DFT results

L12 Ni3Ge [Pm-3m]; r2SCAN meta-GGA; ZPE-induced relative change in equilibrium volume 0.54 % of volume; average atomic volume at 300 K 11.16 Å^3/atom; density at 300 K 9.25 g/cc; static-lattice bulk modulus 214 GPa; B(0 K) 210 GPa; B(300 K) 203 GPa
Nb5Si3 [I4/mcm]; r2SCAN meta-GGA; ZPE-induced relative change in equilibrium volume 0.36 % of volume; average atomic volume at 300 K 16.22 Å^3/atom; density at 300 K 7.02 g/cc; static-lattice bulk modulus 204 GPa; B(0 K) 201 GPa; B(300 K) 199 GPa [expt.: volume 16.03 Å³/atom (diffraction), density 7.16 g/cm³]
SrRuO3 [Pnma]; r2SCAN meta-GGA; ZPE-induced relative change in equilibrium volume 0.75 % of volume; average atomic volume at 300 K 12.28 Å^3/atom; density at 300 K 6.40 g/cc; static-lattice bulk modulus 189 GPa; B(0 K) 184 GPa; B(300 K) 181 GPa [expt.: volume 12.08 Å³/atom (diffraction), density 6.484 g/cm³ (orthorhombic), bulk modulus 192 GPa (orthorhombic perovskite, powder, 300 K, high-pressure XRD equation of state)]